| Formula | Symmetry | Case | Theory | Remark | Result | measured |
|---|---|---|---|---|---|---|
| Y6Co2Ru | Immm | - | r2SCAN | - | E_hull 75 meV atom⁻¹; crystal binding energy relative to isolated atoms 4.60 eV/atom; density of states at the Fermi level 0.72 per eV per atom; bare linear specific-heat coefficient γ_b 15.39 mJ/(mol K²); mass per unit volume 5.86 g/cm³ | - |
| BaNiRuAs2 (barium nickel ruthenium arsenide) | I-4m2 | - | r2SCAN | - | E_hull 38 meV atom⁻¹; crystal binding energy relative to isolated atoms 4.49 eV/atom; density of states at the Fermi level 0.71 per eV per atom; bare linear specific-heat coefficient γ_b 8.35 mJ/(mol K²); mass per unit volume 7.17 g/cm³ | - |
| orthorhombic lithium manganese(III) oxide (LiMnO2) | - | - | r2SCAN+U | - | Cv (T = 50 K) 6.4 J/(mol K); Cv (T = 100 K) 26.0 J/(mol K); Cv (T = 200 K) 59.2 J/(mol K); Cv (T = 298 K) 76.4 J/(mol K); Cv (T = 600 K) 92.8 J/(mol K); Cv (T = 1000 K) 97.2 J/(mol K) | - |
| Pt2Ni3 | I4/mmm | (110) surface, 7.6 Å film | PBEsol+DMFT | - | Sommerfeld coefficient γ 68.75 mJ/(mol K²) | - |
| ZnV4C2S | P-6m2 | - | r2SCAN | - | E_hull 90 meV atom⁻¹; crystal binding energy relative to isolated atoms 5.42 eV/atom; density of states at the Fermi level 0.72 per eV per atom; bare linear specific-heat coefficient γ_b 13.52 mJ/(mol K²); mass per unit volume 5.86 g/cm³ | - |
| NiHf4S8 (nickel hafnium sulfide) | C2/m | - | r2SCAN | - | E_hull 62 meV atom⁻¹; crystal binding energy relative to isolated atoms 5.74 eV/atom; density of states at the Fermi level 0.25 per eV per atom; bare linear specific-heat coefficient γ_b 7.8 mJ/(mol K²); mass per unit volume 6.59 g/cm³; E_form (SOC) -1.601 eV/atom | - |
| La3PI3 | I4132 | - | r2SCAN+rVV10, harmonic, at constant volume | - | harmonic phonon specific heat C_ph at 298 K using the r2SCAN functional 168.7 J/(mol K) | - |
| Zr2TiNi3PdAs4 | Pm | - | r2SCAN | - | E_hull 56 meV atom⁻¹; crystal binding energy relative to isolated atoms 4.95 eV/atom; density of states at the Fermi level 0.21 per eV per atom; bare linear specific-heat coefficient γ_b 5.5 mJ/(mol K²); mass per unit volume 7.60 g/cm³ | - |
| InAl5As6 (indium aluminum arsenide) | C222 | - | PBEsol | - | frequency of the lowest Γ-point optical mode (negative values denote imaginary frequencies) 64.41 cm-1; relative permittivity ε_r (electronic contribution, averaged over directions) 10.20; linear CTE α_avg (300 K) 4.074 ppm/°C; average Grüneisen parameter at 300 K 0.541; molar heat capacity at constant pressure and 300 K 269.2 J/(mol K); entropy at 298.15 K 353.8 J/(mol K) | - |
| Ti2V3H (titanium vanadium hydride) | I-4m2 | double counting: fixed, bands: pbesol, kelvin: 600 | PBEsol+DMFT at 600 K with a fixed double counting | - | proportion of states on the magnetic ions at the poorer edge of the DMFT band gap, defined as 0 if the gap is absent or set by a broad band 0.00 %; electronic heat capacity coefficient by DMFT 27.6 mJ/(mol K²) | - |
| Cu-Pd-Pt compound Cu2Pd8Pt | C2/m | - | PBEsol+DMFT | - | Sommerfeld coefficient γ 40.15 mJ/(mol K²) | - |
| rock-salt erbium antimonide (ErSb) | Fm-3m | - | r2SCAN+rVV10 | 4f levels left out | E_hull 0.0 meV atom⁻¹; density of states at the Fermi level 0.11 per eV per atom; bare linear specific-heat coefficient γ_b 0.54 mJ/(mol K²); mass per unit volume 8.43 g/cm³; E_form (SOC) -1.346 eV/atom | formation enthalpy -218 kJ/mol (direct-reaction calorimetry) |
| Y6SbO12 | R-3 | - | r2SCAN | - | Cv (T = 50 K) 51 J/(mol K); Cv (T = 100 K) 158 J/(mol K); Cv (T = 200 K) 310 J/(mol K); Cv (T = 298 K) 382 J/(mol K); Cv (T = 600 K) 446 J/(mol K); Cv (T = 1000 K) 464 J/(mol K) | - |
| ZrFeSb (zirconium iron antimonide) | P63mc | (11-20) slab, 4.3 Å film | PBEsol+DMFT | - | Sommerfeld coefficient γ 34.41 mJ/(mol K²) | - |
| Lu-Ti-Ga compound LuTi2Ga4 | I4/mmm | - | PBEsol+DMFT | - | Sommerfeld coefficient γ 16.450 mJ/(mol K²) | - |
| Sn5BiSb4 | I4/mmm | - | r2SCAN+rVV10 | - | E_hull 23 meV atom⁻¹; crystal binding energy relative to isolated atoms 3.09 eV/atom; density of states at the Fermi level 0.38 per eV per atom; bare linear specific-heat coefficient γ_b 9.0 mJ/(mol K²); mass per unit volume 7.40 g/cm³; E_form (SOC) 0.013 eV/atom | - |
| MoMnPd4 | P4/mmm | - | r2SCAN | - | E_hull 16 meV atom⁻¹; crystal binding energy relative to isolated atoms 4.46 eV/atom; density of states at the Fermi level 0.43 per eV per atom; bare linear specific-heat coefficient γ_b 6.12 mJ/(mol K²); mass per unit volume 10.78 g/cm³ | - |
| YCoGe | P4/nmm | double counting: fixed, bands: pbesol, kelvin: 600 | PBEsol+DMFT at 600 K with a fixed double counting | - | proportion of states on the magnetic ions at the poorer edge of the DMFT band gap, defined as 0 if the gap is absent or set by a broad band 0.00 %; electronic heat capacity coefficient by DMFT 15.9 mJ/(mol K²) | YCoGe (Pnma): Sommerfeld coefficient 6.6 mJ/(mol K²) (below 10 K, from the specific heat, on a single crystal) |
| Cs2MgU2S6 (cesium magnesium uranium sulfide) | C2/m | - | r2SCAN+rVV10 | - | E_hull 26 meV atom⁻¹; crystal binding energy relative to isolated atoms 4.80 eV/atom; density of states at the Fermi level 0.20 per eV per atom; bare linear specific-heat coefficient γ_b 5.1 mJ/(mol K²); mass per unit volume 4.78 g/cm³; E_form (SOC) -1.730 eV/atom | - |
| Al2Sn4O12 | P-1 | - | r2SCAN+rVV10, harmonic | - | upper-to-lower edge frequency ratio of the lowest phonon band gap (r2SCAN, 1 if no gap) 1.01; r2SCAN zero-point vibrational energy 75.4 meV atom⁻¹; entropy of lattice vibrations at 298 K at the r2SCAN level 338 J/(mol K) | - |
| Pd-Pt-Cu compound Pd5Pt2Cu5 | C2/m | - | r2SCAN | - | E_hull 36 meV atom⁻¹; crystal binding energy relative to isolated atoms 4.37 eV/atom; density of states at the Fermi level 0.73 per eV per atom; bare linear specific-heat coefficient γ_b 20.6 mJ/(mol K²); mass per unit volume 12.55 g/cm³; E_form (SOC) -0.090 eV/atom | - |
| Sc6Ni2N (scandium nickel nitride) | P21/c | - | r2SCAN | - | E_hull 21 meV atom⁻¹; crystal binding energy relative to isolated atoms 4.95 eV/atom; density of states at the Fermi level 1.06 per eV per atom; bare linear specific-heat coefficient γ_b 22.50 mJ/(mol K²); mass per unit volume 4.12 g/cm³ | - |
| Mg-Sc-Co compound Mg2Sc2Co | I4/mmm | (001) slab, 10.0 Å film | PBEsol+DMFT | - | Sommerfeld coefficient γ 9.585 mJ/(mol K²) | - |
| GaY3OS | P21/m | - | r2SCAN | - | E_hull 88 meV atom⁻¹; crystal binding energy relative to isolated atoms 5.53 eV/atom; density of states at the Fermi level 0.32 per eV per atom; bare linear specific-heat coefficient γ_b 4.50 mJ/(mol K²); mass per unit volume 4.64 g/cm³ | - |
| TiAl2Si (titanium aluminum silicide) | I-4m2 | on the lattice of ZrAl2Si | PBEsol+DMFT | - | Sommerfeld coefficient γ 3.476 mJ/(mol K²) | - |
| V-Rh-Pt compound VRhPt | C2/m | - | r2SCAN | - | E_hull 26 meV atom⁻¹; crystal binding energy relative to isolated atoms 5.78 eV/atom; density of states at the Fermi level 0.57 per eV per atom; bare linear specific-heat coefficient γ_b 4.02 mJ/(mol K²); mass per unit volume 13.7 g/cm³; E_form (SOC) -0.513 eV/atom | - |
| KSr3PtO6 | R-3c | - | r2SCAN | - | E_hull 7 meV atom⁻¹; crystal binding energy relative to isolated atoms 4.78 eV/atom; density of states at the Fermi level 0.37 per eV per atom; bare linear specific-heat coefficient γ_b 9.7 mJ/(mol K²); mass per unit volume 6.03 g/cm³; E_form (SOC) -2.165 eV/atom | - |
| Sr-Zn compound SrZn2 | P6/mmm | - | r2SCAN | - | E_hull 0.0 meV atom⁻¹; crystal binding energy relative to isolated atoms 1.82 eV/atom; density of states at the Fermi level 0.70 per eV per atom; bare linear specific-heat coefficient γ_b 4.95 mJ/(mol K²); mass per unit volume 4.84 g/cm³ | - |
| iron antimonate (FeSbO4) | Cmmm | - | r2SCAN+U | - | Cv (T = 50 K) 10.2 J/(mol K); Cv (T = 100 K) 37.8 J/(mol K); Cv (T = 200 K) 83.4 J/(mol K); Cv (T = 298 K) 109.8 J/(mol K); Cv (T = 600 K) 137.4 J/(mol K); Cv (T = 1000 K) 144.6 J/(mol K) | - |
| zinc sulfide (ZnS) | P3m1 | - | r2SCAN | - | average atomic volume at 300 K 19.75 Å³/atom; theoretical density at a temperature of 300 K 4.10 g/cm³; static bulk modulus 78 GPa; 0 K bulk modulus 77 GPa; 300 K bulk modulus 76 GPa; C_p(300 K) 45.4 J/(mol K) | ZnS (P63mc): volume 19.81 Å³/atom (diffraction); ZnS (phase not stated): density 4.087 g/cm³ (298 K), heat capacity 45.8 J/(mol K) (298 K, CVD); ZnS (sphalerite, F-43m): bulk modulus 76.5 GPa |
| Mg-Pd-Pt compound MgPd7Pt4 | P-1 | - | r2SCAN | - | E_hull 18 meV atom⁻¹; crystal binding energy relative to isolated atoms 4.63 eV/atom; density of states at the Fermi level 1.49 per eV per atom; bare linear specific-heat coefficient γ_b 42.2 mJ/(mol K²); mass per unit volume 14.26 g/cm³; E_form (SOC) -0.208 eV/atom | - |
| copper(II) chloride (CuCl2) | Pnnm | - | harmonic phonons (r2SCAN+rVV10, with PBEsol+U's Born charges) | - | frequency of the leading phonon instability in r²SCAN (negative, 0 if no mode is unstable) 0 cm-1; highest lattice vibrational frequency from the r2SCAN meta-GGA 330 cm-1; r2SCAN phonon frequency averaged over all modes 175 cm-1; upper-to-lower edge frequency ratio of the lowest phonon band gap (r2SCAN, 1 if no gap) 1.17; r2SCAN zero-point vibrational energy 32.5 meV atom⁻¹; entropy of lattice vibrations at 298 K at the r2SCAN level 104.7 J/(mol K) | CuCl2 (C2/m): standard entropy 108.1 J/(mol K) (298.15 K, evaluated compilation) |